Computed values

[DFT (r2SCAN)] Nb₂VFe (space group #123): electric field gradient Vzz at Nb = 0.56 ×10²¹ V/m², Nb-site field-gradient asymmetry parameter = 0.00, size of the Nb NMR quadrupolar coupling CQ = 4.36 MHz, highest nuclear quadrupole resonance frequency of niobium = 0.726 MHz, electric field gradient Vzz at V = 2.60 ×10²¹ V/m², V-site field-gradient asymmetry parameter = 0.00
[SevenNet-l3i5 (machine-learned potential)] Ba₂Cu₂Cd₂Te₅ (space group #1): atomic volume = 32.7 Å^3/atom
[DFT (r2SCAN)] Zr₆AlGe (space group #187): atomic volume = 20.9 Å^3/atom
[DFT (r2SCAN)] Mo₃AuN (space group #221): molybdenum 4d density of states at the Fermi energy per eV per molybdenum atom = 1.15, gold 5d density of states at the Fermi energy per eV per gold atom = 0.24, nitrogen 2p density of states at the Fermi energy per eV per nitrogen atom = 0.13
[DFT (r2SCAN)] CuBC4N4 (space group P-43m): unit-cell parameter a = 5.387 Å; vs experiment: a = 5.431 Å (X-ray diffraction)
[DFT (r2SCAN)] Ag₃Zn (space group #123): σ_abs/V for a small spherical nanoparticle in water at λ = 400–700 nm = 31 μm²/μm³, σ_abs/V for a small spherical nanoparticle in water at λ = 700–1350 nm = 0.89 μm²/μm³
[HSE06 with spin–orbit coupling] Ba2GaSnAs (space group P21/m), electrons: S (900 K, doping 1e+18 cm⁻³) = 41 μV K⁻¹, S (900 K, doping 1e+20 cm⁻³) = -208 μV K⁻¹, S (900 K, doping 1e+21 cm⁻³) = -99 μV K⁻¹
[HSEsol] Bi₂VAlO₆ (space group #123): theoretical bandgap energy = 0.00 eV
[r2SCAN+rVV10] BaSrZn₂Bi₄ (space group #107): atomic volume = 30.4 Å^3/atom
[r2SCAN+rVV10] Zn₂SnO₄ (010) [spinel (110)] on top of cubic CdS (110): work of separation (WoS) = 1.36 J/m², d_min (film–substrate) = 2.20 Å, interface dipole potential = -0.20 eV
[DSH] CsKPdC₂ (space group #156): theoretical bandgap energy = 3.40 eV
[r2SCAN+rVV10] Sb3Te (space group R-3m): number of electrons in occupied 5p states per Te atom = 4.1, occupied Te 5p band center relative to the Fermi level = -3.47 eV
[DFT (r2SCAN)] Zn2SiTe4 (space group I-4): atomic volume = 29.8 Å^3/atom
[DFT (r2SCAN)] wurtzite-derived MnGeN₂, zinc interstitial: single-Zn insertion potential = -2.52 V, volume occupied by a single inserted Zn atom = 14.4 Å3, net cell magnetic moment change ΔM for one added Zn atom = 2 μB
[DFT (r2SCAN)] Pa₂NHSe₂ (space group #72): DOS at EF = 0.29 per eV per atom
[r2SCAN+rVV10] Ag₃InAl₂Te₆ (space group #82), (110) face: CBM depth below vacuum (semi-local functional) = 3.91 eV, surface semi-local DFT ionization potential (IP) = 5.32 eV
[DFT (r2SCAN)] CaGaSbO5 (space group C2/c): number of electrons in occupied 4s states per Ga atom = 0.5, VBM-referenced center of mass of the occupied Ga 4s partial DOS = -5.47 eV, number of electrons in occupied 4p states per Ga atom = 0.8, VBM-referenced center of mass of the occupied Ga 4p partial DOS = -3.22 eV, number of electrons in occupied 5s states per Sb atom = 0.7, VBM-referenced center of mass of the occupied Sb 5s partial DOS = -7.86 eV
[hybrid DFT (HSE06)] D0a TiCu₃, -1.5% uniaxial strain along [100]: D(E) averaged from about 0.2 eV below to about 0.2 eV above EF = 0.510 states/eV per atom, strain energy = 2.313 meV atom⁻¹, stress along the uniaxial loading direction (positive for tension) = -3.597 GPa
[DFT (r2SCAN)] V₄Al₅ (space group #12): vanadium 3d density of states at the Fermi energy per eV per vanadium atom = 0.56, aluminum 3p density of states at the Fermi energy per eV per aluminum atom = 0.16
[vdW-DF2] GaAl₃As₂Sb₂ (space group #8): atomic volume = 28.6 Å^3/atom
[DFT (r2SCAN)] Hf₄AuC₂Bi (space group #187): CIELAB lightness = 78, CIE 1976 a* coordinate = -3, colour coordinate b* = 14, colour coordinate C* (CIELAB) = 14
[diffusion Monte Carlo on cohesion (with LDA's fixed nodes)] wurtzite AlN (space group #186): DMC cohesive energy = 5.83 eV/atom; vs experiment: cohesive energy 5.76 eV per atom (heats of formation)
[DFT (r2SCAN)] Ba₃Tm₂ReO₉ (space group #164): DOS at EF = 0.13 per eV per atom
[r2SCAN+rVV10 with HSE06 band edges] Te₄O₉ (space group #148), oxygen vacancy, site 18f at 0.02 0.17 0.26, in equilibrium with the phases into which the crystal would decompose (remark: further charges may be stable): defect formation energy at the valence band maximum (q = +2) = -1.86 eV, defect formation energy at the valence band maximum (q = +1) = -0.14 eV, defect formation energy at the valence band maximum (q = 0) = 1.32 eV
[MACE-MPA-0 (machine-learned potential)] FePt₂ (space group #141) (remark: not the ground state): formation energy = -0.22 eV/atom
[r2SCAN with spin–orbit coupling] K4AuBrCl2 (space group P2/m): valence-band spin splitting = 0.00 meV, spin-splitting parameter α of the valence band = 0.00 eV Å, SOC-induced conduction-band spin splitting = 0.00 meV, conduction-band spin-splitting coefficient α = 0.00 eV Å
[DFT-PBEsol] MoPt₃Si₅ (space group #156): formation energy = -0.37 eV/atom
[r2SCAN+rVV10] NaPbYBr₆ (space group #163): electron effective mass = 1.00 mₑ
[hybrid DFT (HSE06)] C4H5N3I2 (space group P-1): theoretical minimum direct band gap = 4.61 eV, theoretical band gap with SOC = 4.53 eV, theoretical minimum vertical band gap in the presence of SOC = 4.55 eV
[DFT (r2SCAN)] Ba₆Cd₂In (space group #69): number of electrons in occupied 5p states per Ba atom = 6.0, occupied Ba 5p band center relative to the Fermi level = -14.49 eV, number of electrons in occupied 4d states per Cd atom = 10, occupied Cd 4d band center relative to the Fermi level = -8.92 eV, number of electrons in occupied 5s states per In atom = 1.7, occupied In 5s band center relative to the Fermi level = -5.01 eV
[DFT (r2SCAN)] Eu₃Os₂O₁₀ (space group #12), 189Os Mössbauer spectrum: Os IS (vs. 189Ir source) = -1.20 mm/s
[hybrid DFT (HSE06)] Co₂RhS₄ (space group #74): theoretical bandgap energy = 1.48 eV